- Sr7GeN6 (Pbcn, 56 atoms per cell, 293 K, diffraction): conventional cell volume (lab-measured) 1050 Å³
- La2CuBiS5 (Pnma, Z = 4, single crystal, single-crystal X-ray diffraction): conventional cell volume (lab-measured) 812.5 Å³
- SrCuSe2O6 (C2/c, 40 atoms per cell, diffraction): conventional cell volume (lab-measured) 610.2 Å³
- CaC2S2N2 (C2/c, Z = 4, diffraction): conventional cell volume (lab-measured) 486.3 Å³
- Fe2SiO4 (Pnma, Z = 4, diffraction): conventional cell volume (lab-measured) 307.4 Å³
- Mn4Nb2O9 (P-3c1, Z = 2, powder, 295 K, X-ray diffraction): conventional cell volume (lab-measured) 351.5 Å³
- SnCSNF (Pnma, Z = 4, single crystal, 100 K, single-crystal X-ray diffraction): conventional cell volume (lab-measured) 390.4 Å³
- AlBPbO4 (Pnma, Z = 4, diffraction): conventional cell volume (lab-measured) 317.2 Å³